DFT results

PBEsol predicts that ordered PbHf0.5Ti0.5O3 (space group P-1, no. 2) (remark: doubtful: it relaxed to a cell whose proportions differ from the given one's by over 8%) has a theoretical largest gap near EF of 2.486 eV and a theoretical energy gap between occupied and unoccupied states of 2.486 eV.
AM05 predicts that Zn(Al) (site 2 of 3) in ordered In0.5Al0.5N (space group Cm, no. 8) (on 1 of 8 sublattice sites) has a theoretical largest gap near EF of 1.160 eV and a theoretical energy gap between occupied and unoccupied states of 0.000 eV. As measured, In0.5Al0.5N (alloy, wurtzite, P63mc) has an optical gap of 2.56 eV (film, sputtered on sapphire, degenerate n-type 10^20-10^21 cm-3, Burstein-Moss shifted).
PBEsol predicts that C(N) in PbNiK2N6O12 (space group Fm-3, no. 202) (on 1 of 12 sublattice sites) has a theoretical largest gap near EF of 0.674 eV and a theoretical energy gap between occupied and unoccupied states of 0.674 eV.
HISS predicts that Sn2Ge3S2Se3 (space group Cm) has a theoretical largest gap near EF of 0.282 eV and a theoretical energy gap between occupied and unoccupied states of 0.282 eV.
evGW0@PBEsol predicts that Ti substituting for Hf in HfGeO4 (space group I41/a) (1 in 4) has a theoretical largest gap near EF of 5.304 eV and a theoretical energy gap between occupied and unoccupied states of 5.304 eV.
HISS gives a neutral S vacancy (site 2 of 5) in Pb7S5SeTe (space group Cm) (42-atom cell) a theoretical largest gap near EF of 0.509 eV and a theoretical energy gap between occupied and unoccupied states of 0.481 eV.
r2SCANh gives Cd2GeAs4 (space group Pnma, no. 62) (remark: doubtful: the k-points may have missed a band edge, or a crossing of bands) a theoretical largest gap near EF of 0.967 eV and a theoretical energy gap between occupied and unoccupied states of 0.967 eV.
GFN1-xTB (tight binding) predicts that C(Ge) in ordered Ge0.125Si0.875 (space group P2/c, no. 13) (on 1 of 4 sublattice sites) has a theoretical largest gap near EF of 0.468 eV and a theoretical energy gap between occupied and unoccupied states of 0.468 eV.
DD-r2SCANH gives Bi(As) (next to 1 Al, 1 Ga and 2 In) in AlGaInAs3 (space group C2, no. 5) (on 1 of 18 sublattice sites) a theoretical largest gap near EF of 1.186 eV and a theoretical energy gap between occupied and unoccupied states of 1.186 eV.
r2SCANh predicts that Hf(Mo) in Chevrel-phase Mo3Te4 (on 1 of 12 sublattice sites) has a theoretical largest gap near EF of 0.288 eV. In experiments on undoped Mo3Te4 (hR15, R-3), the band gap is 0 eV (a metal, no gap).
LDA (VWN) predicts that CrSeI (space group P21/m, no. 11) has a theoretical largest gap near EF of 0.482 eV and a theoretical energy gap between occupied and unoccupied states of 0.482 eV.
HSE06 gives V(Zn)^{0} (site 3 of 4) in Zn4Mg3S2Se5 (space group R3m, no. 160) (42 atoms per supercell) (remark: doubtful: the moment doesn't fit the electron count, so bands are partly filled on this k-mesh) a theoretical largest gap near EF of 2.089 eV, a theoretical energy gap between occupied and unoccupied states of 0.000 eV, a total spin moment per cell of 1 μ_B and a max. atomic spin moment ms of 0.329 μ_B.
HSE06 predicts that S(Cl) (4-fold site) in rubidium tetrachloroaurate(III) (space group C2/c, no. 15) (on 1 of 24 sublattice sites) has a theoretical largest gap near EF of 2.150 eV, a theoretical energy gap between occupied and unoccupied states of 2.150 eV, a total spin moment per cell of 1 μ_B and a max. atomic spin moment ms of 0.618 μ_B. Experiment gives undoped RbAuCl4 (layered ABX4 type, monoclinic, C2/c) an optical gap of 2.37 eV (powder absorption spectroscopy).
HSE06 predicts that V(Te)^{0} (next to 3 Ba, 2 Ca and 1 Sn) in SnCaBa2Te4 (space group P2/m, no. 10) (32 atoms per supercell) has a theoretical largest gap near EF of 1.127 eV and a theoretical energy gap between occupied and unoccupied states of 0.824 eV.
LDA gives H(i)^{0} in AgCN4H4 (space group P-1, no. 2) (40 atoms per supercell) (remark: doubtful) a theoretical largest gap near EF of 0.903 eV.
HSE06+D3(BJ) predicts that Hf(Zr)^{0} (next to 6 Se) in ordered Hf0.5Zr0.5Se1.5Te0.5 (space group C2/m, no. 12) (36 atoms per supercell) has a theoretical largest gap near EF of 0.408 eV and a theoretical energy gap between occupied and unoccupied states of 0.408 eV.
HSE06 predicts that Bi2O3 (space group Pbcn) has a theoretical largest gap near EF of 2.975 eV and a theoretical energy gap between occupied and unoccupied states of 2.975 eV. Experimentally, Bi2O3 (α, P21/c) has a band gap of 2.84 eV (powder).
HSE06 gives K(Sr) in distrontium stannate (space group Cmce, no. 64) (on 1 of 8 sublattice sites) a theoretical largest gap near EF of 2.701 eV, a theoretical energy gap between occupied and unoccupied states of 1.710 eV, a total spin moment per cell of 1 μ_B and a max. atomic spin moment ms of 0.646 μ_B. Experimentally, undoped Sr2SnO4 (Cmce) has an optical gap of 4.6 eV (roughly, at an unstated temperature, by optical absorption).
DD-r2SCANH predicts that Rh(Hf) in hafnium trisulphide (space group P21/m, no. 11) (on 1 of 8 sublattice sites) has a theoretical largest gap near EF of 1.265 eV, a total spin moment per cell of 1 μ_B and a max. atomic spin moment ms of 0.133 μ_B. Experiment gives undoped HfS3 (ZrSe3 type, P21/m) an optical gap of 2.8 eV (optical absorption).
PBEsol+D3(BJ) predicts that Sb(Si) in tetragonal silicon(IV) sulfide (space group I-42d, no. 122) (on 1 of 8 sublattice sites) (remark: doubtful: the moment doesn't fit the electron count, so bands are partly filled on this k-mesh) has a theoretical largest gap near EF of 1.127 eV and a theoretical energy gap between occupied and unoccupied states of 0.000 eV.
HSE06 gives a neutral O interstitial in Ba2ScTaO6 (space group Amm2) (30-atom cell) (remark: doubtful: the cells may differ in a second way, such as a distortion that only some of them made, so their differences needn't come from the stated change) a theoretical largest gap near EF of 2.615 eV and a theoretical energy gap between occupied and unoccupied states of 2.615 eV. In the lab, undoped Ba2ScTaO6 (Fm-3m) shows a band gap of 4.66 eV (powder, diffuse reflectance).
GW (G0W0@HSE06) gives orthorhombic bismuth metasilicate (space group Cmc21, no. 36) a theoretical largest gap near EF of 4.485 eV and a theoretical energy gap between occupied and unoccupied states of 4.485 eV.
r2SCAN50 gives In3Al3P2As4 (space group C222) a theoretical largest gap near EF of 4.171 eV and a theoretical energy gap between occupied and unoccupied states of 4.171 eV.
HSEsol gives a neutral As-on-Ga antisite (site 3 of 5) in Ga5Al3As8 (space group R3m) (48-atom cell) a theoretical largest gap near EF of 0.667 eV and a theoretical energy gap between occupied and unoccupied states of 0.667 eV.